monoclinic Ra2CuTeO6 [#12] by r²SCAN+U → net moment 0.00 μB/atom
orthorhombic Cu2AuSi [#62] by r2SCAN → colour CIELAB (L*) 78, colour CIELAB (a*) 0.00, colour CIELAB (b*) 0.00, colour CIELAB (C*) 0.00
trigonal Nb2Co4Si3 [#164] by LDA → volume 12.3 Å³/atom
SrLaO2Br [Cmcm] by r2SCAN → lattice thermal conductivity in its best direction at 300 K by the Boltzmann equation in r2SCAN 2.73 W/(m K)
tetragonal BeHg4S5 [#82] by PBEsol → calculated band gap 0.25 eV
tetragonal Ni5SiS2 [#139] by r²SCAN+rVV10 → nearest neighbours (Ni–S) 2.19 Å, nearest neighbours (Ni–Ni) 2.44 Å, nearest neighbours (Ni–Si) 2.44 Å
monoclinic CdIn2UCl8 [#10] by r²SCAN+U → hole mass (along b) 1.1 m_e, hole mass (at 5° from the normal to the ab plane) 1.2 m_e, hole mass (at 5° from a) 5.2 m_e
rhombohedral LaVMn2 [#166] by r2SCAN → net moment 0.92 μB/atom
Ba3P4(110) on top of GaSb(110), fit 2 by r²SCAN+rVV10 → work of separation 0.675 J/m², shortest distance across 2.35 Å, interface dipole -1.83 eV
SnTa2O6 [C2/c], O 1s core level by HSE06 → binding energy from the valence band top 528.32 eV
trigonal Mg2In2S5 [#164] by r²SCAN+rVV10 → lattice thermal conductivity in its best direction at 300 K by the Boltzmann equation in r2SCAN 7.93 W/(m K)
Zr3Ru [P4/mmm] by r2SCAN → colour CIELAB (L*) 79, colour CIELAB (a*) 0.00, colour CIELAB (b*) 0.00, colour CIELAB (C*) 0.00
Nb2Se9 [P-1], N on Se's site, site 2i at 0.08 0.84 0.17 by r²SCAN+rVV10 with HSE06 band edges → transition level above valence band (+1/0) 0.43 eV, transition level below conduction band (+1/0) 1.05 eV, transition level above valence band (0/-1) 1.04 eV, transition level below conduction band (0/-1) 0.44 eV
tetragonal LaScRu [#129] by r2SCAN → quadrupole coupling size (Sc) 11.3 MHz, highest NQR line (Sc) 2.43 MHz, field gradient Vzz (Ru) 15.6 ×10²¹ V/m², field gradient's asymmetry (Ru) 0.00, quadrupole coupling size (Ru) 174 MHz, highest NQR line (Ru) 52.1 MHz
Ba2WO5 [Pnma], S substituting for O (site 3 of 4), 1 in 20 by HSE06 → calculated widest gap near the Fermi level 3.154 eV, calculated gap between filled and empty levels 3.154 eV; vs experiment: undoped Ba2WO5 (Pnma): band gap = 3.9 eV (powder, UV-vis diffuse reflectance)
cubic CsPbF3 [Pm-3m] by r2SCAN → elastic constant (C11) 95.6 GPa, elastic constant (C12) 21.1 GPa, elastic constant (C44) 10.5 GPa
orthorhombic Cu2ZnSiSe2Te2 [#42], -1% strain applied along the [001] axis by r2SCAN → volume 23.7 Å³/atom
monoclinic Ca8InGa2 [#12] by r2SCAN → elastic constant (C46) -2.1 GPa
CePSe [C2/m] by r2SCAN → magnetisation 0.16 T, spin polarisation at Fermi level 80 %
tetragonal SrAuZn2Ga [#107] by r2SCAN → calculated band gap 0.00 eV
Na4Ga3Si3O12Br sodalite by r2SCAN → volume 15.8 Å³/atom
ZrV2N [Cmmm] by WC → density of states within about 0.2 eV of the Fermi level 1.069 states/eV per atom, mean Fermi velocity 2.082 10⁵ m/s
orthorhombic Ca3Zn2Sn3 [#63] by r2SCAN → electrons per atom (filled shells, Zn 3d) 10, band centre from the Fermi level (filled shells, Zn 3d) -7.83 eV, electrons per atom (filled shells, Sn 5s) 1.7, band centre from the Fermi level (filled shells, Sn 5s) -7.66 eV, electrons per atom (filled shells, Sn 5p) 4.0, band centre from the Fermi level (filled shells, Sn 5p) -2.51 eV
Na6GaAs3 [P-1] by r2SCAN → energy above hull 0.0 meV/atom, cohesive energy 2.38 eV/atom, density 2.94 g/cm³
triclinic Cu2Mg(PO4)2 [#1] by r2SCAN → elastic constant (C44) 56.0 GPa, elastic constant (C55) 45.7 GPa, elastic constant (C66) 70.6 GPa, elastic constant (C14) -18.1 GPa, elastic constant (C15) 29.7 GPa, elastic constant (C16) -9.2 GPa
rhombohedral KNiP3O9 [#146] by r²SCAN+U → Curie temperature 0.63 K, mean field temperature 1.1 K, Curie Weiss temperature 1.1 K, magnon bandwidth 0.77 meV
monoclinic Ce2(CN2)3 [#12] by r2SCAN → magnetisation 0.15 T
chalcopyrite MgGeAs2 by PET-MAD-S 1.6 (machine-learned potential) → volume 24.8 Å³/atom
tetragonal Zn2OS [#122] by r²SCAN+rVV10 → density 4.93 g/cm³, energy above competing phases 62 meV/atom, cohesive energy 3.58 eV/atom
P63/mmc Hf(0001) on P-6m2 MoP(0001), fit 4 by r²SCAN+rVV10 → work of separation 5.36 J/m², shortest distance across 2.57 Å, contact potential -1.20 eV
La2LuSbO7 [Imma] by r2SCAN → electron density of states mass 0.51 m_e, effective density of conduction states at 300 K 9.2e+18 per cm³, distance to the next conduction band 1.37 eV, hole mass 1.5 m_e, hole density of states mass 2.0 m_e, effective density of valence states at 300 K 7.3e+19 per cm³
tetragonal NpRu2Si2 [#139] by r2SCAN → net moment 0.76 μB/atom